Experimental results

Experiments find that K2TeS3 (P21/c, 24 atoms per cell, 293 K, diffraction) has a unit cell volume of 761.9 Å³.
Experiments find that CsFe2Te3 (Cmcm, Z = 4, powder diffraction) has a unit cell volume of 777.4 Å³.
Experiment gives RbCdC3S3N3 (P21/c, 44 atoms per cell, diffraction) a unit cell volume of 953.3 Å³.
Experiments find that Nb (Im-3m, 2 atoms per cell, 298 K) has a unit cell volume of 35.89 Å³.